DFT results

NaYCoCl6 (P-31c) was studied in r2SCAN+U+rVV10, where its net magnetic moment μ equals 0.00 μ_B/atom.
YC (C2/m) was studied in r2SCAN+rVV10, where its net magnetic moment μ equals 0.10 μ_B/atom.
ZnCr2Te4 (Fd-3m) was studied in r2SCAN+rVV10, where its net magnetic moment μ equals 0.86 μ_B/atom.
BeLu₂O₄ (Fddd, #70) was studied in DFT (r2SCAN), where its net magnetic moment μ equals 0.00 μ_B/atom.
PdCo₃Mn (Imm2, #44) (biaxial ε∥ = -2.4%, (010) plane) was studied in DFT (r2SCAN), where its net magnetic moment μ equals 1.79 μ_B/atom.
gadolinium nickelate (R3̄c, #167) was studied in DFT (r2SCAN), where its net magnetic moment μ equals 1.60 μ_B/atom. Experiment gives GdNiO3 (Pnma) a saturation moment per atom of 1.5 μB (powder, in a saturating field, 2 K, magnetization to 14 T).
Within LDA (VWN), a freestanding sheet of manganese disulphide (P3̄m1, #164) (3-layer) is found to have a net magnetic moment μ of 0.96 μ_B/atom.
Within DFT (PBEsol), SrCuMnGe2 (I-4m2) (+2% uniaxial strain along [001]) is found to have a net magnetic moment μ of 0.65 μ_B/atom.